{"compound": "AlSi2P", "space_group": "R3m", "method": "HSE06", "theoretical energy gap [eV]": 1.4}
{"compound": "Al3GaIn2YN7", "space_group": "Cm", "method": "HSE06", "theoretical energy gap [eV]": 2.5}
{"compound": "MgBeTe2", "space_group": "Pmn21", "system": "electrons", "method": "HSE06+SOC", "600 K Seebeck coefficient when doped to 1e+18 carriers per cubic centimeter [μV K⁻¹]": -500, "600 K Seebeck coefficient when doped to 1e+19 carriers per cubic centimeter [μV K⁻¹]": -308, "600 K Seebeck coefficient when doped to 1e+20 carriers per cubic centimeter [μV K⁻¹]": -155, "600 K Seebeck coefficient when doped to 1e+21 carriers per cubic centimeter [μV K⁻¹]": -56}
{"compound": "BaPdSe2O6", "space_group": "C2/c", "method": "r2SCAN", "E above hull [meV per atom]": 0.0, "cohesive energy [eV/atom]": 4.21, "density [g cm⁻³]": 4.78}
{"compound": "Zr4ScN5", "space_group": "I4/m", "method": "r2SCAN", "DOS at EF [per eV per atom]": 0.29}
{"compound": "C16H15NO2", "space_group": "P-1", "method": "r2SCAN+rVV10", "DOS effective mass md* of the conduction band [m_e]": 18, "effective density of states in the conduction band at 300 K [per cm³]": 1.9e+21, "energy separation to the next conduction band [eV]": 0.27, "hole effective mass [m_e]": 6.9, "density of states effective mass of holes [m_e]": 7.2, "effective density of states at the valence band edge at 300 K [per cm³]": 4.9e+20}
{"compound": "Ga3LaBaO7", "space_group": "Cmm2", "system": "gap: own", "method": "r2SCAN, with independent particles", "largest principal value of the long-wavelength refractive index n∞": 1.89, "WDD single-effective-oscillator energy Eo [eV]": 9.0}
{"compound": "AlB2N3", "space_group": "Cm", "system": "biaxially strained by +1% in the (001) plane", "method": "PBEsol0", "theoretical minimum vertical band gap [eV]": 5.244}
{"compound": "L12 Pt3Ti", "method": "rev-vdW-DF2", "atomic volume [A^3/atom]": 15, "measured": "volume 14.80 Å³/atom (diffraction)"}
{"compound": "IrY6Si2", "space_group": "P-62m", "method": "r2SCAN", "average Y Bader charge [e]": 1.40, "average Ir Bader charge [e]": -3.51, "average Si Bader charge [e]": -2.44}
{"compound": "chromium monosilicide", "space_group": "P213", "system": "Sb as a dilute alloying solute", "method": "r2SCAN", "remark": "it replaces Si", "ΔH_soln (at solute saturation) [eV]": 1.61, "solute relaxation volume [Å³ per solute atom]": 10.6}
{"compound": "amorphous Si56Al44 oxynitride with 9% N", "method": "r2SCAN+rVV10", "remark": "a learned potential made the glass", "harmonic lattice specific heat CV at 100 K [J g⁻¹ K⁻¹]": 0.244, "harmonic lattice specific heat CV at 150 K [J g⁻¹ K⁻¹]": 0.405, "harmonic lattice specific heat CV at 200 K [J g⁻¹ K⁻¹]": 0.543, "harmonic lattice specific heat CV at 250 K [J g⁻¹ K⁻¹]": 0.659, "harmonic lattice specific heat CV at 300 K [J g⁻¹ K⁻¹]": 0.754, "harmonic lattice specific heat CV at 400 K [J g⁻¹ K⁻¹]": 0.895}
{"compound": "SrZn5", "space_group": "Pnma", "method": "r2SCAN", "C_abs/V of a small sphere in water (400–700 nm) [μm²/μm³]": 12, "C_abs/V of a small sphere in water (700–1350 nm) [μm²/μm³]": 5.1}
{"compound": "BiNaKRb", "space_group": "F-43m", "method": "MACE-MPA-0 (machine-learned potential)", "lowest ω_opt(Γ) (< 0 if imaginary) [1/cm]": 49.94}
{"compound": "Zn4Pd5La2", "space_group": "Fmmm", "method": "r2SCAN", "L*": 79, "CIE a*": 0.00, "color parameter b*": 3, "C* (CIELAB color)": 3}
{"compound": "URb2O2I4", "space_group": "C2/m", "method": "HSE06", "theoretical lowest direct bandgap [eV]": 2.47, "theoretical E_gap with SO coupling [eV]": 2.13, "theoretical direct band gap with SOC [eV]": 2.19}